Computed values

| Compound | Space group | System | experiment | Functional | Bulk modulus B$_{0}$ [GPa] |
|---|---|---|---|---|---|
| tetragonal AlAsB$_{2}$P$_{2}$ | I$\bar{4}$m2, tetragonal | - | - | WC | 124 |
| tetragonal B$_{2}$CNi$_{2}$Y | I4/mmm, tetragonal | - | bulk modulus = 201.6 GPa (single crystal, 77 K, from ultrasonic single-crystal elastic constants) | DFT (PBEsol) | 199 |
| cubic CaCl$_{2}$ | Fm$\bar{3}$m, cubic | - | - | revPBE+D3 | 41 |
| trigonal B$_{2}$GaP$_{3}$ | P3m1, trigonal | - | - | DFT (PBEsol) | 123 |
| orthorhombic AgCuK$_{2}$O$_{4}$ | Amm2, orthorhombic | - | - | r2SCAN meta-GGA | 37 |
| w-BN | P63mc | - | bulk modulus = 390 GPa (wurtzite, angle-dispersive XRD) | DFT (PBEsol) | 387 |
| NaCl-type INa | - | - | bulk modulus = 16.1 GPa (295 K, average of room-temperature measurements in Landolt-Börnstein) | DFT (PBEsol) | 18 |
| tetragonal MoNTi | I$\bar{4}$m2, tetragonal | - | - | DFT (PBEsol) | 238 |
| Ti2TaNbC4 | P4/mmm | - | - | DFT (PBEsol) | 302 |
| ZnBeS2 | Pna21 | - | - | r2SCAN meta-GGA | 87 |
| tetragonal GeNaZn | P4/nmm, tetragonal | - | - | DFT (PBEsol) | 38 |
| tetragonal RhSi$_{2}$SrTc | P4/nmm, tetragonal | - | - | r2SCAN meta-GGA | 86 |
| In2AlPAs2 | Cm | - | - | PET-OMAD-S+D3(BJ) (machine-learned potential) | 67 |
| MgZnO2 | P4/mmm | +1.2% biaxial strain in the (001) plane | - | DFT (PBEsol) | 163 |
| tetragonal SrTe$_{2}$ | I4/mcm, tetragonal | - | - | r2SCAN meta-GGA | 35 |
| InN | - | -1.5% (0001) biaxial strain | unstrained InN (wurtzite, P63mc): bulk modulus = 144 GPa (X-ray diffraction) | DFT (PBEsol) | 148 |
| B20 CoSi | - | at 4.5 GPa | CoSi (P213) at ambient pressure: bulk modulus = 207 GPa | DFT (PBEsol) | 263 |
| 3C-CSi | F$\bar{4}$3m, cubic | - | bulk modulus = 224 GPa (β (cubic)) | PET-OMAD-S (machine-learned potential) | 213 |
| trigonal Ga$_{3}$Ni$_{2}$ | P$\bar{3}$m1, trigonal | - | - | PET-OMAD-S (machine-learned potential) | 129 |
| triclinic B$_{50}$Na$_{2}$O$_{18}$Si$_{5}$ | P1, triclinic | - | - | r²SCAN+rVV10 | 119 |
| hexagonal Na$_{3}$Sb | - | - | - | PET-OMAD-S (machine-learned potential) | 19 |
| Mg3ZnO4 | I4/mmm | +3.6% biaxial strain in the (001) plane | - | DFT (PBEsol) | 133 |
| hexagonal B$_{6}$Sc$_{2}$Y | P6/mmm, hexagonal | - | - | r2SCAN meta-GGA | 185 |
| SrSn2Si2 | P-3m1 | - | - | PET-OMAD-S (machine-learned potential) | 45 |
| Na4HF3 | Pm-3m | - | - | DFT (PBEsol) | 43 |
| tetragonal AgCuI$_{2}$ | P$\bar{4}$m2, tetragonal | - | - | r²SCAN+rVV10 | 39 |
| MgIrSb | F-43m | - | - | r2SCAN meta-GGA | 122 |
| rhombohedral CdMgS$_{2}$ | R3m, rhombohedral | - | - | PET-OMAD-S (machine-learned potential) | 58 |
| hexagonal GeSn | P6$_{3}$/mmc, hexagonal | - | - | DFT-LDA | 60 |
| tetragonal Cu$_{2}$PtRh | I$\bar{4}$m2, tetragonal | - | - | MACE-MPA-0 (machine-learned potential) | 177 |
| cubic AuNa | Fd$\bar{3}$m, cubic | - | - | r2SCAN meta-GGA | 50 |
| tetragonal HgNa$_{2}$O$_{2}$ | I4/mmm, tetragonal | -1.5% (001) biaxial strain | - | DFT (PBEsol) | 53 |